Crystal; Space group; System; Method; Remark; Result; measured
MgTa2S4; Pnnm; -; r2SCAN meta-GGA; -; calculated direct gap Eg^dir 1.11 eV; -
Rb2MoBr2F4; I4/mmm; -; r2SCAN+U+rVV10; -; calculated direct gap Eg^dir 2.31 eV; -
Ti3O3N2; Cm, #8; -; HSE06 hybrid DFT; -; "calculated direct gap Eg^dir 2.97 eV; calculated Eg^SOC 2.84 eV"; -
RbScBr3; P63/mmc, #194; -; HSE06 hybrid DFT; -; calculated direct gap Eg^dir 1.74 eV; -
Fr2(O2)F6; P1, #1; -; HSE06 hybrid DFT; -; "calculated direct gap Eg^dir 2.90 eV; calculated Eg^SOC 2.89 eV; calculated min. direct gap (incl. SOC) 2.89 eV"; -
CH7N5O3; P-1, #2; -; HSE06 hybrid DFT; -; "calculated direct gap Eg^dir 5.32 eV; calculated Eg^SOC 5.20 eV"; -
Ir3Si5; P21/c, #14; -; HSE06 hybrid DFT; -; "calculated direct gap Eg^dir 1.52 eV; calculated Eg^SOC 1.44 eV"; band gap = 1.2 eV (monoclinic, 300 K, indirect)
FeGeOTe; Pbcm, #57; -; HSE06 hybrid DFT; -; "calculated direct gap Eg^dir 0.89 eV; calculated Eg^SOC 0.82 eV"; -
Ba2Zn2(AsO4)2(TeO3); P21/c, #14; -; HSE06 hybrid DFT; -; calculated direct gap Eg^dir 5.40 eV; -
chalcopyrite silver aluminium diselenide; -; -; r2SCAN meta-GGA; -; calculated direct gap Eg^dir 1.79 eV; band gap = 2.55 eV (chalcopyrite)
Ca2MnIrO6; C2/m, #12; -; HSE06 hybrid DFT; -; calculated direct gap Eg^dir 1.09 eV; -
brushite CaHPO4·2H2O; -; -; HSE06 hybrid DFT; -; "calculated direct gap Eg^dir 7.44 eV; calculated Eg^SOC 7.41 eV"; -
strontium zirconium trioxide; Cmcm, #63; -; r2SCAN meta-GGA; -; calculated direct gap Eg^dir 4.11 eV; -
NbS2Cl2; C2/m, #12; -; HSE06 hybrid DFT; it relaxed far from the starting structure; calculated direct gap Eg^dir 2.67 eV; -
GdBiCu2O2Se2; P4mm, #99; -; HSE06 hybrid DFT; -; calculated direct gap Eg^dir 1.35 eV; -
CaBi2ScO6; R3, #146; -; HSE06 hybrid DFT; -; "calculated direct gap Eg^dir 1.03 eV; calculated Eg^SOC 0.74 eV"; -
NiAuGa2Te4; I-4, #82; -; HSE06 hybrid DFT; -; calculated direct gap Eg^dir 0.79 eV; -
defect chalcopyrite cadmium indium telluride; I-4, #82; on the r2SCAN+rVV10 structure; evGW0; -; calculated direct gap Eg^dir 1.96 eV; smallest direct gap = 1.25 eV (293 K, unpolarized, optical absorption)
Cs2WBrF6; C2/m; -; HSE06 hybrid DFT; -; calculated direct gap Eg^dir 2.12 eV; -
BaGa2GeS6; P1; no spin; HSE06 hybrid DFT; -; "calculated direct gap Eg^dir 3.55 eV; ρ 3.76 g/cm^3"; "BaGa2GeS6 (alloy, R3): band gap = 3.23 eV; BaGa2GeS6 (trigonal, R3): density = 3.902 g/cm³ (calculated from lattice parameters, X-ray)"
Rb2LaCeTe4; P2/m, #10; -; HSE06 hybrid DFT; -; calculated direct gap Eg^dir 2.25 eV; -
C6H14N4S2; P-1, #2; -; r2SCAN+rVV10; -; calculated direct gap Eg^dir 4.75 eV; -
NaNb3Mo2O14; R32, #155; -; HSE06 hybrid DFT; -; "calculated direct gap Eg^dir 4.45 eV; calculated Eg^SOC 4.15 eV; ρ 3.67 g/cm^3; energy above the convex hull of competing phases 45 meV per atom"; -
type-VIII clathrate elemental tin; -; -; HSE06 hybrid DFT; -; "calculated direct gap Eg^dir 1.25 eV; ρ 5.12 g/cm^3"; "Sn (white tin (β, body-centred tetragonal), I41/amd): density = 7.3 g/cm³; Sn (α, Fd-3m): band gap = 0.0 eV (0 K)"